First-principles data

Formula  Space group  System  measured  Theory  Remark  Result
Na$_2$CoSi$_4$O$_{10}$  #2  -  -  r2SCAN+U  -  volume 13 A^3/atom
Mg$_2$GeSiN$_4$  #31  at 600 K  -  DFT (r2SCAN)  -  intragrain lattice thermal conductivity along a for a grain size of 100 nm 18 W/(m K); κ$_L$ along b in a single 100 nm grain 9.2 W/(m K); lattice thermal conductivity along the c axis within a single 100 nm grain 15 W/(m K)
Be$_3$Mn$_4$Si$_3$O$_{12}$Se  #218  -  -  r2SCAN+U  -  highest lattice vibrational frequency 1023 cm⁻¹; mean phonon frequency 474 cm⁻¹; Debye temperature θ$_D$ from the average phonon frequency 909 K; largest gap in the phonon spectrum 89 cm⁻¹; zero-point energy correction 88.1 meV atom⁻¹; specific heat at constant volume at 298 K 0.624 kJ/(kg K)
Mn$_2$TiO$_5$  #2  -  -  hybrid DFT (HSE06)  -  volume 11 A^3/atom
HfNiPd  #38  -  -  DFT (r2SCAN)  -  Hf 5d orbital occupancy per atom 3.0; band center ε_5d − E$_F$ of occupied Hf states -2.93 eV; Ni 3d orbital occupancy per atom 8.9; band center ε_3d − E$_F$ of occupied Ni states -1.81 eV; Pd 4d orbital occupancy per atom 9.2; band center ε_4d − E$_F$ of occupied Pd states -3.99 eV
PdCu  #12  -  PdCu (Pm-3m): volume = 13.34 Å³/atom (diffraction)  PET-MAD-S 1.6 (machine-learned potential)  -  volume 13 A^3/atom
ZnSnN2  P-4m2  -  -  hybrid DFT (HSE06)  -  calculated E$_{gap}$ 1.2 eV
InCrTeO$_6$  #163  -  -  HSE06, on the structure from r2SCAN, of the electrons alone, at long wavelengths  -  optical anisotropy Δn 0.171; optical refractive index 2.034
ZrNbC2  R-3m  -  -  DFT (r2SCAN)  -  average QTAIM charge of Zr 1.96 e; average QTAIM charge of Nb 1.88 e; average QTAIM charge of C -1.92 e
Ba$_2$MnPt$_3$Sb$_4$  #115  -  -  r2SCAN+rVV10  -  magnetic polarization J 0.20 T; spin polarization P at the Fermi energy 9 %
LiTbSe2  R-3m  interstitial H, in the growth that favours it most  -  r2SCAN with HSE06 band edges  -  formation energy (E$_F$ = E$_g$/2) 1.72 eV
AgIn$_2$PSe$_2$  #119  silver-site samarium, in the growth that favours it most  -  r2SCAN+rVV10 with HSE06 band edges  further charges may be stable  formation energy (E$_F$ = E$_g$/2) 1.30 eV
Al$_4$P$_3$Sb  #38  -1% uniaxial strain along [100]  -  DFT (r2SCAN)  -  volume 22 A^3/atom
ZrTi$_5$Co$_6$  #65  -  -  DFT (r2SCAN)  -  Ti–Co nearest-neighbor distance 2.57 Å; Zr–Co nearest-neighbor distance 2.66 Å
In$_3$NbS$_6$  #44  -  -  r2SCAN+rVV10  -  calculated E$_{gap}$ 0.4 eV
P-3m1 ZrS$_2$ (0001) grown on Fd-3m C (111)  -  -  -  r2SCAN+rVV10  -  shortest distance across the interface 1.78 Å
Ga3AsTe2Se  Cm  -  -  HSE06 with spin–orbit coupling  -  Seebeck coefficient at zero doping and 900 K with 1/τ(E) ∝ DOS(E) -627 μV K⁻¹
MoFe$_4$Cu  #216  -  -  r2SCAN with spin–orbit coupling  -  spin magnetization 1.14 T
ZrAgAl$_2$  #123  -  -  hybrid DFT (HSE06)  -  calculated E$_{gap}$ 0.0 eV
Fd-3m LaRu$_2$ (110)/Cmc2$_1$ HfGeTe$_4$ (010)  -  -  -  r2SCAN+rVV10 with HSE06 band edges  this method failed a lab check: a barrier's change between two metals on one substrate  Schottky barrier to the conduction band 0.19 eV; Schottky barrier to the valence band 0.46 eV
Ba-doped W at 450 K  -  -  -  DFT (r2SCAN)  -  Gibbs energy of GB segregation -3.058 eV; grain boundary segregation energy for the lowest-energy site -4.056 eV; lattice volume expansion per solute atom 7.550 Å³
SrSc2O4  Pnma  -  -  DFT (r2SCAN)  -  RMS atomic displacement (O, a axis, 298 K) 0.073 Å; RMS atomic displacement (O, b axis, 298 K) 0.069 Å; u$_{rms}$,∥c(O, 298 K) 0.073 Å
SrAg$_2$PuF$_8$  #47  -  -  DFT (r2SCAN)  -  E_above_hull 32 meV atom⁻¹; E$_{coh}$ per atom 4.55 eV/atom; ρ 6.27 g/cm^3; heat of formation with spin-orbit effects included -3.073 eV/atom
a-Be$_{0.9}$Ti$_{0.1}$O$_{1.1}$/4H-SiC gate stack  -  -  -  r2SCAN with hybrid band edges  a learned potential made the glass; this method failed a lab check: barrier for electrons  conduction band discontinuity (Be$_{0.9}$Ti$_{0.1}$O$_{1.1}$ relative to 4H-SiC) 1.042 eV
Cu2ZnSiSe4  I-42m  -  Cu2ZnSiSe4 (wurtz-stannite, Pmn21): smallest direct gap = 2.35 eV (300 K)  hybrid DFT (HSE06)  -  calculated direct band gap 1.566 eV
NbRu2Zn  Fm-3m  on the lattice of WRu2Zn  -  MACE-MPA-0 (machine-learned potential)  -  Voigt–Reuss–Hill shear modulus 114.4 GPa; Young's modulus (Voigt–Reuss–Hill average) 303.4 GPa; C11 422.3 GPa; C12 226.0 GPa; C44 126.7 GPa; polycrystalline Poisson's ratio ν (Hill average) 0.327
double perovskite RuNiLa2O6  -  -  -  PBEsol+U  -  maximum polar LO phonon wavenumber 653 cm⁻¹
LaAg$_4$Zn$_2$  #139  -  -  DFT (r2SCAN)  -  formation energy from the elements -0.2 eV/atom
In2Se3-down on GaS  -  -  -  r2SCAN+rVV10  -  areal binding energy 11.9 meV/Å^2; interlayer distance 3.54 Å; interfacial dipole 0.0276 eV
NaSnN  #186  -  -  r2SCAN and r2SCAN+rVV10  -  static k value 12
Hf$_8$MnCo$_2$  #12  -  -  DFT (r2SCAN)  -  average imaginary part of the interband relative permittivity (800–2500 nm) 30
Al$_2$SnTe  #122  -  -  r2SCAN+rVV10  without LO-TO splitting  highest optical phonon frequency at Γ 344 cm⁻¹